Within DFT-r2SCAN, C49 TiSi2 (Cmcm) is found to have a cell volume per atom of 14.2 Å3/atom. Experiment gives TiSi2 (Fddd) a volume of 14.14 Å³/atom (diffraction).

As2C2Hf3Nb (P3m1) was studied in DFT-r2SCAN, where its density of states at the Fermi level with spin-orbit coupling equals 0.43 per eV per atom.

F6Pb2Pd (Cmce) was studied in DFT-r2SCAN, where its convex hull distance ΔE_hull equals 0.0 meV atom⁻¹, its cohesive energy Ec equals 3.85 eV/atom, its crystallographic density Dx equals 7.21 g cm⁻³ and its E_form (SOC) equals -2.099 eV/atom.

SbSe3Si (R-3) was studied in r²SCAN+rVV10 and r²SCAN, where its wavenumber of the most intense infrared band equals 92 cm-1, its intensity of the strongest IR band equals 1092 km/mol, its total intensity of the IR-active modes equals 2212 km/mol and its frequency of the highest polar LO mode equals 421 cm-1.

Within DFT-HSE06, Cr2Rb2Te6Ti (C2/m) is found to have a theoretical direct band gap of 0.60 eV.

Within r²SCAN with HSE06 band edges, the La_In defect in layered perovskite BaIn2La2O7 is found to have a (+/0) CTL above the VBM of 0.50 eV and a donor ionization energy (+/0) of 3.58 eV.

RhInGa (P-62m) was studied in DFT-r2SCAN, where its theoretical band-gap energy equals 0.00 eV.

LiTiP2O7 (P21) was studied in r²SCAN+U, where its convex hull distance ΔE_hull equals 0.0 meV atom⁻¹ and its crystallographic density Dx equals 2.83 g cm⁻³.

BaLaAl2Ge (Cmcm) was studied in DFT-r2SCAN, where its average Ba Bader charge equals 1.11 e, its average La Bader charge equals 1.36 e, its average Al Bader charge equals -0.17 e and its average Ge Bader charge equals -2.12 e.

Within DFT-r2SCAN, Ba3Cu3O12Sc4 (I4/mcm) (at 300 K) is found to have a frequency ω at which the normalized cumulative κL of 100 nm grains reaches 50% of 75 cm-1 and a frequency ω at which the normalized cumulative κL of 100 nm grains reaches 90% of 336 cm-1.

Pnnm CaCl2(100) on Pm-3m CsPbF3(100) was studied in r²SCAN+rVV10 with HSE06 band edges, where its ΔEv (film relative to the substrate) equals -4.82 eV.

IrS4 (P21/c) was studied in DFT-r2SCAN, where its E_form equals -0.27 eV/atom.

The La_Hf–Mg_Hf center in monoclinic hafnium dioxide (P21/c) was studied in PBE0 (remark: the host may rearrange around La_Hf–Mg_Hf(0); the host may rearrange around La_Hf–Mg_Hf(-1)), where its acceptor ionization energy (0/-) equals 1.26 eV.

Tm2Te3 (thulium sesquitelluride) (Fddd) was studied in r²SCAN+rVV10, where its CBM effective mass equals 0.32 mₑ.

CSc8Se3Te4 (R-3m) was studied in DFT-r2SCAN, where its L* (CIELAB colour) equals 58, its redness (a*) equals 8, its colour coordinate b* equals -1 and its C* value in CIELAB color space equals 8.

Within HSE06 + SOC, electrons in LaY3S6 (P21/m) is found to have a Seebeck coefficient at 900 K and a carrier concentration of 1e+18 cm⁻³ of -587 μV K⁻¹, a Seebeck coefficient at 900 K and a carrier concentration of 1e+19 cm⁻³ of -389 μV K⁻¹, a Seebeck coefficient at 900 K and a carrier concentration of 1e+20 cm⁻³ of -197 μV K⁻¹ and a Seebeck coefficient at 900 K and a carrier concentration of 1e+21 cm⁻³ of -52 μV K⁻¹.